Simulation summary

crystal  symmetry  system  theory  volume [Å³/atom]  expt.
intermetallic Cr2FeIr8  C2/m  -  r2SCAN  13.8  -
intermetallic NbPd7  I4/mmm  -  r2SCAN  15.1  -
Cu7Cd  Fm-3m  at 5 GPa  GFN1-xTB (tight binding)  13.6  -
ditungsten boride  I4/mcm  ε_[001] = -0.75%, uniaxial  PBEsol  12.1  unstrained W2B (I4/mcm): volume = 12.26 Å³/atom (diffraction)
PbCdSn2Te4  C2/m  -  PBEsol  30.6  -
CoW3(PO4)6  R3  -  r2SCAN+U  13.7  -
bismuth copper oxide (BiCuO4)  Cmmm  under biaxial strain of -1% in the (001) plane  PBEsol  11.6  -
C3H3BrN2O3  P2_1/m  under biaxial strain of -1% in the (001) plane  HSE06+D3  12.1  -
Li2InAlSe2S2  C2  -  PBEsol  22.3  -
Ti3VB4CO  R3m  -  r2SCAN  8.9  -
rubidium praseodymium terbium sulfide (Rb3Pr2TbS6)  C2/m  -  r2SCAN+rVV10  28.8  -
intermetallic CaMgPd  Pnma  -  r2SCAN  22.4  -
intermetallic Zr11Co4In9  Cmmm  -  r2SCAN  20.0  -
SnGe2Se3  P2_1/m  -  r2SCAN+rVV10  24.5  -
lanthanum aluminum selenide (LaAlSe2)  Pmn2_1  -  r2SCAN  24.5  -
Ti3VC2Sb2  P3m1  -  r2SCAN  14.5  -
intermetallic Zr2Ag3  I4/mmm  -  HISS  19.5  -
lanthanum zinc aluminum sulfide (La3ZnAlS7)  P6_3  -  r2SCAN  23.3  -
La3Ag5Zn6  Immm  -  r2SCAN  20.5  -
rock-salt AgBr  Fm-3m  -  optB86b-vdW  23.8  volume = 24.04 Å³/atom (diffraction)
molybdenum  Im-3m  ε_[110] = +1%, uniaxial  r2SCAN  15.7  unstrained Mo (Im-3m): volume = 15.58 Å³/atom (diffraction)
cubic vacancy-ordered double perovskite rubidium hexaiodotellurate  -  -  r2SCAN  45.3  -
MnGe(BO3)2  P312  -  r2SCAN+U  9.3  -
C8H8AgN3O3  P-1  -  r2SCAN+rVV10  9.6  volume = 10.18 Å³/atom (293 K, diffraction)